DFT results

orthorhombic ZnNb2S4 in Pmc2_1, #26 | r2SCAN+rVV10 | theoretical density 4.83 g/cc | energy above the lowest-energy combination of other phases 109 meV/atom | cohesive energy (E_coh) 5.07 eV atom⁻¹
triclinic TiWSb2O8 in P1, #1 | r2SCAN+rVV10 | net magnetic moment μ 0.00 μ_B/atom
BN in Fmm2, at 2 GPa | GFN1-xTB (tight binding) | calculated direct band gap 3.771 eV; vs observed: BN (hexagonal (layered), P63/mmc): smallest direct gap = 6.42 eV (film, 300 K, photocurrent excitation spectroscopy)
zincblende aluminum phosphide | PBEsol | average volume per atom 20.4 Å³ per atom
tetragonal AgInGeS4 in I-4, #82 | r2SCAN | theoretical density 4.28 g/cc | energy above the lowest-energy combination of other phases -2 meV/atom | cohesive energy (E_coh) 3.50 eV atom⁻¹
Rb2K2Al3F13 in P2/m | r2SCAN+rVV10 | formation energy from the elements -3.62 eV atom⁻¹
Cr3O4(OH)F in Cm | r2SCAN | theoretical density 4.51 g/cc | energy above the lowest-energy combination of other phases 23 meV/atom | cohesive energy (E_coh) 5.01 eV atom⁻¹ | density of states at the Fermi energy 0.23 per eV per atom
Ti in Fm-3m, +0.8% biaxial strain in the (111) plane | PBE | average volume per atom 17.6 Å³ per atom; vs observed: unstrained Ti (P63/mmc): volume = 17.66 Å³/atom (diffraction)
(100)-oriented half-Heusler HfNiPb surface, NSP calculation | r2SCAN+rVV10 | surface energy γ 2.06 J/m2
tetragonal Ta3Zr2C5 in I4/mmm, #139 | PET-MAD-S 1.6 (machine-learned potential) | lowest zone-centre optic mode frequency (negative when imaginary) 77.12 cm-1
CoZnO2 in Cm, -1.5% biaxial strain in the (001) plane | rigid-ion Morse (force field) | strain-induced change in total energy 4.036 meV/atom | ⟨σ_∥⟩ (tension positive) -3.699 GPa
cubic Mg2RhAs in Fm-3m, #225 | PBEsol | theoretical density 5.76 g/cc | density of states at the Fermi energy 0.35 per eV per atom
LaCeBr6 in P-6 | PBE | largest single-site spin moment (m_max) 0.994 μB
orthorhombic La2Ir2Ga in Cmce, #64 | r2SCAN | theoretical density 10.96 g/cc | energy above the lowest-energy combination of other phases 30 meV/atom | cohesive energy (E_coh) 5.81 eV atom⁻¹ | density of states at the Fermi energy 0.77 per eV per atom
orthorhombic ZrTiSi4 in F222, #22 | PBEsol | formation energy from the elements -0.63 eV atom⁻¹
orthorhombic LiMn6Ge4Bi2 in Amm2, #38 | r2SCAN | theoretical density 7.41 g/cc | cohesive energy (E_coh) 3.16 eV atom⁻¹ | density of states at the Fermi energy 0.481 per eV per atom
BeGa2S4 in I-4 | r2SCAN | average volume per atom 19.2 Å³ per atom
monoclinic RbSeO2F in P2_1/m, #11 | G0W0 with the Bethe-Salpeter equation (from r2SCAN) | calculated optical bandgap at the G0W0/BSE level 4.54 eV | lowest direct exciton energy (G0W0+BSE) 4.55 eV | calculated excitonic binding energy entering the optical bandgap 2.47 eV
garnet-type Ca3In2Si3O12 | HSE06 | average volume per atom 11.8 Å³ per atom; vs observed: volume = 11.74 Å³/atom (diffraction)
cubic copper in Fm-3m, #225 | PBE | average volume per atom 11.9 Å³ per atom; vs observed: volume = 11.60 Å³/atom (diffraction)
InNbCl6 in P312 | HSE06 | calculated smallest direct gap 1.10 eV
IrPtSi in Pnma, (112) surface | r2SCAN | surface energy γ 1.70 J/m2
trigonal Fe2UO6 in P-31m, #162 | r2SCAN+U | net magnetic moment μ 0.00 μ_B/atom
orthorhombic Tl2VOF5 in Imm2, #44 | r2SCAN+rVV10 | theoretical density 5.07 g/cc | energy above the lowest-energy combination of other phases 61 meV/atom | cohesive energy (E_coh) 4.36 eV atom⁻¹
monoclinic Na2HfSe3 in C2/c, #15 | HSE06 | calculated smallest direct gap 2.72 eV
NaCl-type lanthanum monotelluride, at a pressure of 3 GPa | PBEsol (remark: doubtful) | λ_ep 0.419
orthorhombic bismuth sulfochloride in Pnma, #62 | r2SCAN+rVV10 | calculated E_gap 1.84 eV; vs observed: band gap = 1.89 eV (experimental value quoted from Springer Materials)
triclinic Bi2OCl2F2 in P-1, #2 | r2SCAN+rVV10 | theoretical density 6.61 g/cc | cohesive energy (E_coh) 3.61 eV atom⁻¹
WCCl in Pmmn | r2SCAN+rVV10 | theoretical density 7.65 g/cc | energy above the lowest-energy combination of other phases 380 meV/atom | cohesive energy (E_coh) 6.00 eV atom⁻¹ | density of states at the Fermi energy 0.33 per eV per atom
BeAl2S4 in I-4 | HSE06 | calculated smallest direct gap 3.96 eV
orthorhombic Cs4K2(O2)3 in Immm, #71 | r2SCAN | theoretical density 4.11 g/cc | cohesive energy (E_coh) 2.93 eV atom⁻¹
cubic MgWPt6 in Fm-3m, #225 | r2SCAN | theoretical density 18.89 g/cc | cohesive energy (E_coh) 5.94 eV atom⁻¹ | density of states at the Fermi energy 0.67 per eV per atom